Computed values

According to SG4, MgHg3S2Te2 (space group Pm) has a frequency of the lowest Γ-point optical mode (negative values denote imaginary frequencies) of 13.24 1/cm.
According to DFT-r2SCAN, Gd5Sn3 (space group P63/mcm) has a net magnetic moment μ of 4.76 μB per atom.
At the PET-OMAD-S (machine-learned potential) level, In4Al3Sb6As (space group R3m) shows an average volume per atom of 31.2 Å³/atom.
At the DFT-r2SCAN level, Y3Ni4In2 (space group C2/m) shows a plasma energy ħω_p of 3.38 eV, a Fermi velocity vF (rms) of 3.55 ×10⁵ m/s, a resistivity–mean free path product (ρλ) of 17.0 ×10⁻¹⁶ Ω m², a min. plasma freq. of 2.45 eV, a maximum plasma energy ħω_p of 4.31 eV and a ρλ product along the best axis of 11.5 ×10⁻¹⁶ Ω m².
According to DFT-r2SCAN, Ti3Rh2Pt2 (space group C2/m) has an electric field gradient (EFG) Vzz at rhodium nuclei of 7.83 ×10²¹ V/m² and a quadrupole asymmetry parameter for rhodium of 0.94.
At the r2SCAN+rVV10 level, Zn2TeS (space group Pna21) shows a heat of formation of -0.72 eV/atom.
At the DFT-r2SCAN level, Pd3B (space group Pnma) shows a one-dimensional rms displacement of Pd atoms at 0 K of 0.036 Å and a one-dimensional rms displacement of B atoms at 0 K of 0.066 Å.
At the DFT-r2SCAN level, W2B on ZnS(001) shows an interface energy per unit area of 2.04 J/m^2.
According to r2SCAN+rVV10 shifted to the HSE06 gap, BaTe2 (space group C2/c) has a direct-transition absorption onset at α = 10 × 10⁴ cm⁻¹ of 1.31 eV and an ideal solar cell efficiency for a 0.5 μm thick absorber with direct absorption only of 26.0 %.
At the DFT-r2SCAN level, CaZrS3 (space group Pnma) (300 K) shows a median speed of heat-carrying phonons along the lowest-κ direction of 2.1 km/s and a median τph (heat carriers, lowest-κ direction) of 8.6 ps.
According to DFT-r2SCAN, MgCN2 (space group I-42d) has a density ρ of 1.936 g/cc, a ⟨dNN⟩ of 1.427 Å, a unit-cell edge length a of 8.896 Å, a unit-cell edge length c of 5.576 Å and a minimum Mg–neighbor distance d_min of 2.040 Å.
According to DFT-r2SCAN, Li6NI2Br (space group I4/m) has an absolute value of eQV_zz/h at the iodine nucleus of 74.0 MHz and a highest pure quadrupole resonance frequency of iodine of 22.2 MHz.
According to r2SCAN+D3(BJ), CaS2C2O6F6 (space group R-3) (-1.2% biaxial strain in the (0001) plane) (remark: doubtful: the pseudopotential, basis or grid may have caused an error) has an average volume per atom of 14.3 Å³/atom.
According to BLYP, hcp Dy (space group P63/mmc) has an elastic stiffness constant C33 of 77.0 GPa, an elastic stiffness constant C44 of 22.8 GPa and an elastic stiffness constant C66 of 22.7 GPa. Experimentally, it has a C33 of 78.6 GPa (295 K, measured values compiled by Hearmon), a C44 of 24.3 GPa (single crystal) and a C66 of 26.4 GPa (hexagonal, single crystal, 4.2 K).
According to DFT-r2SCAN, Sr2YPd4Ga3 (space group P-4m2) has an average volume per atom of 21.5 Å³/atom.
According to DFT-r2SCAN, L21-Ni2TiAl has a Ni 3d electron count per atom (filled states) of 8.9, a mean energy of the filled nickel 3d states measured from the Fermi level of -2.42 eV, a Ti 3d electron count per atom (filled states) of 2.9, a mean energy of the filled titanium 3d states measured from the Fermi level of -2.61 eV, an Al 3p electron count per atom (filled states) of 2.7 and a mean energy of the filled aluminum 3p states measured from the Fermi level of -3.60 eV.